First-principles data

Compound, Symmetry, System, Functional, Result, measured
PdAu2InSb, P3m1, -, HSE06, lowest optical-branch frequency at the BZ center (negative for an imaginary mode) 44.98 cm-1, -
ZrCuRbS3, Cmcm, at the r2SCAN geometry, HISS, calculated Eg (direct) 1.88 eV, band gap 1.44 eV (diffuse reflectance)
RhCrSrP2, I-4m2, -, r2SCAN, shortest Cr–P bond length 2.35 Å; shortest Rh–P bond length 2.35 Å; shortest Sr–P bond length 3.27 Å, -
BaCrNiAs2, I-4m2, -, PBEsol+DMFT, maximum PM-phase persistent d-shell moment 1.813 μB; largest instantaneous d-electron local moment 2.686 μB; QP mass enhancement 3.237, -
ScSbS3, P21/m, 300 K, r2SCAN+rVV10, a-axis κph within one 100 nm crystallite 3.0 W/(m K); lattice thermal conductivity along the b axis within a single 100 nm grain 5.7 W/(m K); lattice thermal conductivity κL of an individual 100 nm crystallite along the c axis 0.58 W/(m K), -
Rh5TiCa2B2, P4/mbm, -, r2SCAN, ε2 at 0.5 eV excluding the intraband (Drude) term 78; ε2 at 0.75 eV excluding the intraband (Drude) term 36; ε2 at 1 eV excluding the intraband (Drude) term 29; ε2 at 1.25 eV excluding the intraband (Drude) term 21; ε2 at 1.5 eV excluding the intraband (Drude) term 17; ε2 at 2 eV excluding the intraband (Drude) term 17, -
GaCu2ScO4, P-3m1, at 8 GPa, PBEsol, volume 11 Å^3/atom, -
SnLaRbBr6, P312, +2% isotropic strain within the (11-20) plane, sX-LDA, calculated direct band gap 3.973 eV, -
congolite (Fe3B7O13Cl), -, -, r2SCAN+U, 3d orbital population per Fe atom (occupied states) 6.2; Fe 3d-band center vs. VBM (occupied states) -3.33 eV; 2p orbital population per B atom (occupied states) 1.1; B 2p-band center vs. VBM (occupied states) -6.99 eV; 2p orbital population per O atom (occupied states) 5.0; O 2p-band center vs. VBM (occupied states) -4.80 eV, -
InSc, P4/mmm, "neutral antisite Sc on the In sublattice, supercell size: 32 atoms", HSE06, density of states within about 0.4 eV of the Fermi energy 0.680 states/eV per atom, -
MnBa2Te3, Cmcm, -, r2SCAN+rVV10, Bader volume averaged over Ba sites 29.6 Å³; Bader volume averaged over Mn sites 17.2 Å³; Bader volume averaged over Te sites 51.1 Å³, -
In2BaGe, Cmcm, -, r2SCAN, mean Bader charge on barium atoms 1.25 e; mean Bader charge on indium atoms -0.22 e; mean Bader charge on germanium atoms -0.81 e, -
TiZrBa2N4, P4mm, "O replacing N (next to 1 Zr), site fraction 1/16", r2SCAN, a 4.071 Å; lattice parameter c 8.218 Å; average distance from the dopant atom to the nearest neighboring atom 2.025 Å; per-atom volume change ΔV/V0 -0.595 %, -
N2H8PaF7(001) surface, P21/c, "a half layer of H termination above H, from the bulk band edges", r2SCAN+rVV10, surface electron affinity (EA) 3.3 eV, -
Bi3LuO6, P2/c, -, r2SCAN, formation energy from the elements -1.9 eV/atom, -
InMgNaBr6, P-31c, -, HSE06, calculated electronic band gap 3.9 eV, -